Simulation summary

We ran r²SCAN on high-temperature BaGeO₃ and found that its dω/dP of the highest-frequency phonon is 0.7 cm-1/GPa, its mode Grüneisen parameter of the highest-frequency phonon is 0.04, its lowest mode Grüneisen constant from 50 cm-1 upwards is 0.04 and its bulk modulus (K) is 55 GPa.
When marcasite-type FeSe₂ is calculated with r²SCAN, the dω/dP of the highest-frequency phonon is 4.2 cm-1/GPa, the mode Grüneisen parameter of the highest-frequency phonon is 1.63, the lowest mode Grüneisen constant from 50 cm-1 upwards is 0.6 and the bulk modulus (K) is 125 GPa. Measurements on it find a bulk modulus of 121.6 GPa (marcasite-type orthorhombic, single crystal, 300 K, single-crystal X-ray microdiffraction in diamond anvil cell).
We ran r²SCAN on rocksalt SrO and found that its dω/dP of the highest-frequency phonon is 6.4 cm-1/GPa, its mode Grüneisen parameter of the highest-frequency phonon is 2.80, its lowest mode Grüneisen constant from 50 cm-1 upwards is 2.8 and its bulk modulus (K) is 94 GPa. In experiments on it, the bulk modulus is 89.26 GPa (rock salt, single crystal, 298 K, isothermal, ultrasonic pulse).
We ran r²SCAN on Lu₃Ni₆Si₂ [Im-3m, no. 229] and found that its dω/dP of the highest-frequency phonon is 4.6 cm-1/GPa, its mode Grüneisen parameter of the highest-frequency phonon is 1.72, its lowest mode Grüneisen constant from 50 cm-1 upwards is 0.8 and its bulk modulus (K) is 139 GPa.
We ran r²SCAN on luzonite-type InGa₃P₄ and found that its dω/dP of the highest-frequency phonon is 4.8 cm-1/GPa, its mode Grüneisen parameter of the highest-frequency phonon is 1.07, its lowest mode Grüneisen constant from 50 cm-1 upwards is -0.9 and its bulk modulus (K) is 82 GPa.
We ran r²SCAN on InBF₄ [Pnma, no. 62] and found that its dω/dP of the highest-frequency phonon is 1.4 cm-1/GPa, its mode Grüneisen parameter of the highest-frequency phonon is 0.02 and its bulk modulus (K) is 18 GPa.